DFT results

* monoclinic Ce(CO<sub>3</sub>)(OH)<sub>2</sub> (P2<sub>1</sub>): r2SCAN+rVV10 magnetization M 0.0 Bohr magnetons per atom
* baddeleyite (zirconium oxide), nitrogen–nitrogen complex (NO–NO): hybrid DFT (HSE06) transition level ε(+1/-2) measured from the VBM 2.66 eV, transition level ε(+1/-2) measured down from the CBM 2.55 eV
* orthorhombic ZrPtSi<sub>2</sub> (Cmcm): DFT (r2SCAN) B<sub>0</sub> 169 GPa
* BiFeMoSbO7 (Cc), (010) surface: r2SCAN+rVV10 surface energy γ 0.9 J m-2
* Ga4Si3P3N13 (P-43n): hybrid DFT (HSE06) calculated E<sub>g</sub> 4.3 eV
* tetragonal NpBr<sub>4</sub> (neptunium(IV) bromide) (I4<sub>1</sub>/amd), (100) plane strained biaxially by +2.25%: DFT-PBEsol max. atomic spin moment m<sub>s</sub> 3.091 μB, elastic strain energy 6.484 meV per atom, average in-plane stress (tensile positive) 1.474 GPa
* tetragonal ordered AlSb<sub>0.5</sub>As<sub>0.5</sub> (P-4m2), hydrogen interstitial (H<sub>i</sub>): hybrid DFT (HSE06) transition level ε(+1/-1) measured from the VBM 0.71 eV, transition level ε(+1/-1) measured down from the CBM 0.67 eV
* trigonal NaLiPbSnBi<sub>6</sub> (P3m1): r2SCAN+rVV10 volume 32 A^3/atom
* orthorhombic Y<sub>3</sub>Al (Cmcm): DFT (r2SCAN) B<sub>0</sub> 48 GPa
* K3NaTc2O8 (C2/m): DFT (r2SCAN) magnetization M 0.0 Bohr magnetons per atom
* Ag2BeSnS4 (I-4), Sr on Ag's site, site 2a at 0 0 0, in the growth that favours it most: r2SCAN with HSE06 band edges (remark: further charges may be stable) ΔE<sub>f</sub>(q = +1) with the Fermi energy at the VBM 0.25 eV, ΔE<sub>f</sub>(q = -1) with the Fermi energy at the VBM 3.86 eV
* trigonal CoPd<sub>2</sub>Te<sub>6</sub> (P-31m): r2SCAN+rVV10 reflectance (λ = 450 nm) 62 %, reflectance (λ = 550 nm) 60 %, reflectance (λ = 633 nm) 64 %, reflectance (λ = 650 nm) 64 %
* monoclinic C<sub>6</sub>H<sub>3</sub>ClN<sub>2</sub>O<sub>5</sub> (P2<sub>1</sub>): hybrid DFT (HSE06) calculated E<sub>g</sub> 2.6 eV
* MgPb3Se3Te (R3m): DFT-PBEsol (remark: without LO-TO splitting) highest-frequency Γ mode without LO–TO splitting 282 cm⁻¹
* orthorhombic HfB (hafnium monoboride) (Cmcm): DFT (r2SCAN) Fermi-level DOS projected onto Hf 5d orbitals (per eV per Hf atom) 0.65, Fermi-level DOS projected onto B 2p orbitals (per eV per B atom) 0.094
* tetragonal NbP(001)/B1 NdS(100), fit 2: r2SCAN+rVV10 closest atomic contact across the interface 2.56 angstrom
* tetragonal AgMgSe<sub>2</sub> (P4/mmm): DFT (r2SCAN) unscreened free-carrier plasma energy ħω_p 4.83 eV, lowest plasmon energy 2.45 eV, photon-energy span of the clear window above the plasmon 0.00 eV, localised surface plasmon Q factor (−ε<sub>1</sub>/ε<sub>2</sub>) for 633 nm light 0.26, percentage of solar radiation absorbed by an opaque slab 47 %, daylight transmittance of a 10 nm film 75 %
* tetragonal TaHfMoRh (P4mm): DFT-PBEsol ρ(300 K) 18 μΩ cm
* cubic MgMo<sub>2</sub>O<sub>4</sub> (Fd-3m): r2SCAN+U+rVV10, with HSE06's ε∞ ε(0) 9
* hexagonal Li<sub>8</sub>SiO<sub>6</sub> (octalithium silicate) (P6<sub>3</sub>cm): DFT (r2SCAN) ε(0) 7
* amorphous Si<sub>4</sub>N<sub>2</sub>O<sub>5</sub>, nitrogen-on-oxygen antisite defect (NO), site-averaged: DFT (r2SCAN) (remark: the same calculation in HSE06 failed its lab check in oxides; a learned potential made the glass) transition level ε(+1/0) measured from the VBM -0.16 eV, transition level ε(0/-1) measured from the VBM 1.28 eV
* hexagonal SrAlSn (P6<sub>3</sub>/mmc): DFT (r2SCAN) C11 99.1 GPa, C12 29.2 GPa, C13 25.5 GPa, C33 46.7 GPa, C44 36.0 GPa
* orthorhombic Sr<sub>2</sub>LiAgIn<sub>4</sub>Si<sub>2</sub> (Amm2): hybrid DFT (HSE06) DOS within ~0.2 eV of E<sub>F</sub> 0.166 states/eV per atom
* monoclinic BaMg<sub>2</sub>Si<sub>2</sub>O<sub>7</sub> (C2/c), 600 K: DFT (r2SCAN) cubic force at classical thermal amplitudes (% of harmonic) 20, four-phonon share of heat-carrying phonon scattering in per cent 27, Wigner coherence term as a percentage of total κ<sub>L</sub> 65
* Aurivillius-phase barium bismuth tantalate (I4/mmm), (001) face, top layer 2 O, then Ta, from the bulk band edges: DFT (r2SCAN) surface electron affinity 4.0 eV
* triclinic AlSeH (P1), in the GaSeH lattice: HISS calculated E<sub>g</sub>^dir 3.678 eV
* monoclinic Mg<sub>5</sub>CdO<sub>6</sub> (C2/m): DFT (r2SCAN) frequency of the most intense IR-active phonon 317 cm⁻¹, absolute infrared intensity of the most intense band 1455 km/mol, total IR intensity 7337 km/mol, ω<sub>LO</sub>,max 684 cm⁻¹
* CuZnF4 (C2/c), (010) surface, ending in 4 F over Zn: DFT (r2SCAN) local magnetic moment of the topmost Cu atoms 0.76 μB
* tetragonal Cs<sub>3</sub>WF<sub>7</sub> (P4/mbm): r2SCAN+U shifted to the HSE06 gap calculated energy difference ΔE (absorption onset minus band gap) 3.79 eV, optical absorption edge at 10 μm⁻¹ (direct transitions only) 6.43 eV, absorption coefficient at 589 nm from direct transitions 0.00 per μm, theoretical maximum power conversion efficiency of a 0.5 μm thick solar cell from direct absorption 0.1 %
* YB2C2 (P4/mbm): DFT (r2SCAN) calculated E<sub>g</sub> 0.0 eV [lab value: band gap 0 eV (a metal, no gap)]
* tetragonal La<sub>4</sub>HfAs<sub>5</sub> (I4): r2SCAN+rVV10 CIELAB lightness L* 67, a* coordinate in CIELAB color space 0.00, b* coordinate in CIELAB colour space -1, chroma C* 1
* Ce3UO8 (R-3m): r2SCAN+U absorptive part of the interband relative permittivity at 0.5 eV 1.2, absorptive part of the interband relative permittivity at 0.75 eV 0.89, absorptive part of the interband relative permittivity at 1 eV 0.39, absorptive part of the interband relative permittivity at 1.25 eV 0.48, absorptive part of the interband relative permittivity at 1.5 eV 0.39, absorptive part of the interband relative permittivity at 2 eV 0.24